DFT results

Calculations on tetragonal Ca2Ga4InIr3 (P-4m2, #115) with r²SCAN yield an average Bader charge of Ca of 1.43 e, an average Bader charge of Ir of -1.43 e, an average Bader charge of In of 0.29 e and an average Bader charge of Ga of 0.28 e.
With GGA-PBEsol, we obtain for orthorhombic AgBi2In2Pd (F222, #22) a lowest optical-branch frequency at the BZ center (negative for an imaginary mode) of 50.94 cm⁻¹.
Calculations on triclinic C9H4OF4 (P1, #1) with r²SCAN+rVV10 yield an atomic volume of 10.3 Å3/atom. As measured, it has a volume of 11.08 Å³/atom (120 K, diffraction).
Calculations on cubic AgBa2Sb (Fm-3m, #225) with r²SCAN+rVV10 yield a ΔEf of -0.86 eV/atom.
With r²SCAN, we obtain for orthorhombic Nb5V (Cmmm, #65) (under 7.5 GPa) a lowest optical-branch frequency at the BZ center (negative for an imaginary mode) of 122.7 cm⁻¹.
With r²SCAN with HSE06 band edges, we obtain for a nitrogen atom occupying a phosphorus lattice site in monoclinic MnP4 (Cc, #9) (site 4a: 0.29 0.06 0.52) a (0/-1) defect level above the top of the valence band of 1.22 eV and a (0/-1) defect level below the bottom of the conduction band of 0.50 eV.
Calculations on the (10-10) surface plane of hexagonal AlC2Ta2Zr (P6_3/mmc, #194) with r²SCAN yield a r²SCAN ΔE_ads(H) of -0.652 eV.
Calculations on trigonal EuO6PdSb (P-31c, #163) with r²SCAN yield an abs(m_spin) on Eu (SOC) of 5.97 μ_B and a total spin mag. moment incl. SO coupling of 5.98 μB per formula unit.
Calculations on HfMn4Ge6 (Fmm2) with r²SCAN yield a d ln M/d ln V of 2.47 and a B of 96.2 GPa.
Calculations on doubly ordered perovskite HoNaNiO6W (temperature: 600 K) with r²SCAN+U yield a κL,a of 2.5 W/(m K), a b-axis lattice thermal conductivity of 2.6 W/(m K) and a lattice thermal conductivity along [001] of 2.1 W/(m K).
Calculations on tetragonal HfPd4Sb4Zr2 (I-42m, #121) with r²SCAN + SOC (remark: The undoped crystal's own electrons and holes change the coefficient by 10 μV/K or more up to 10¹⁸ per cm³ at 600 K and up to 10¹⁹ at 900 K, and the second set's often at heavier doping and lower temperature too. Those values hang on the gap, and on giving electrons and holes the same relaxation time. HSE06 gives these bands a gap of 0.77 eV) yield an a-axis electrical conductivity per relaxation time σ/τ of the undoped material at 600 K of 0.010 ×10¹⁸ per Ω m s, an a-axis electrical conductivity per relaxation time σ/τ of the undoped material at 900 K of 0.19 ×10¹⁸ per Ω m s, a σc/τ (undoped, 600 K) of 0.0090 ×10¹⁸ per Ω m s and a σc/τ (undoped, 900 K) of 0.19 ×10¹⁸ per Ω m s.
With r²SCAN + SOC, we obtain for holes in the valence band of kuksite (O14P2Pb3TeZn3) (remark: The holes are so heavy that they may hop rather than move in bands, which the calculation assumes) a peak τ-scaled power factor σS²/τ at 300 K of 9.3 ×10¹⁰ W/(m K² s), a peak τ-scaled power factor σS²/τ at 600 K of 11 ×10¹⁰ W/(m K² s) and a peak τ-scaled power factor σS²/τ at 900 K of 11 ×10¹⁰ W/(m K² s).
With r²SCAN, we obtain for orthorhombic Hf5Ir3Y2 (Cmc2_1, #36) a shortest Hf–Ir bond length of 2.65 Å, a shortest Y–Ir bond length of 2.80 Å and a shortest Y–Hf bond length of 3.16 Å.
Calculations on tetragonal Mn3MoV2 (P4/mmm, #123) with r²SCAN yield a mass per unit volume of 7.44 g/cm^3.
Calculations on tetragonal GeHfZn2 (P4/mmm, #123) with r²SCAN yield an interband imaginary permittivity ε″ at 3 eV of 20 and an interband imaginary permittivity ε″ at 5 eV of 11.
Calculations on La3Au2 (P4/mbm) with r²SCAN yield a width of the photon-energy range with hyperbolic dispersion of 0.00 eV and a ⟨ε2^inter⟩ (800–2500 nm) of 55.
With r²SCAN shifted to the HSE06 gap, we obtain for orthorhombic KNpO3 (Pnma, #62) a refractive index in the long-wavelength limit of 2.12, an electronic part of the relative permittivity (εel) of 4.50, a real part of the complex refractive index at 589 nm of 2.26, a long-wavelength Δn of 0.050, a 589 nm birefringence of 0.078 and a direct absorption onset at α = 1 μm⁻¹ of 2.76 eV.
Calculations on cubic InPd (Pm-3m, #221) with r²SCAN yield a ΔEf of -0.57 eV/atom. When it is measured, the formation enthalpy is -122.8 kJ/mol (powder, 320 K, liquid-tin solution calorimetry).
With r²SCAN, we obtain for the (100) surface plane of tetragonal B2Nb2Ru (P4/mnc, #128) (terminated by a half-occupied layer of Ru, with 2 B beneath) a Δz of surface Ru (positive away from the slab center) of -0.18 Å.
Calculations on AgPd(BF4)F2 (P1) with r²SCAN shifted to the HSE06 gap yield a refractive index n at 26° from [100] (λ = 589 nm) of 1.61, a refractive index (589 nm, 42° from c) of 1.69 and a principal refractive index at 589 nm (46° from b) of 1.91.
Calculations on BiCrO3 (Pnma) (at 300 K) with r²SCAN+U yield a κL along a in a single 100 nm grain of 1.8 W/(m K), a κL along b in a single 100 nm grain of 1.6 W/(m K) and a κL ∥ c (within one 100 nm grain) of 1.6 W/(m K).
Calculations on Pb2ZrTiO6 (Cc) with r²SCAN + SOC yield a valence-band spin-splitting energy of 12 meV, a VB spin-splitting coefficient α of 0.38 eV Å, a conduction-band spin splitting Δc of 0.00 meV and a linear spin-splitting coefficient of the conduction band of 0.09 eV Å.
With r²SCAN, we obtain for CaRu4P3 (P4/mmm) an abs(CQ) for Ru of 29.0 MHz and a highest Ru NQR frequency of 8.38 MHz.
Calculations on orthorhombic CHf3N3Zr (Immm, #71) with PET-MAD-S 1.6 (machine-learned potential) (remark: without LO-TO splitting) yield a highest phonon wavenumber at q = 0 (without LO–TO splitting) of 582 cm⁻¹.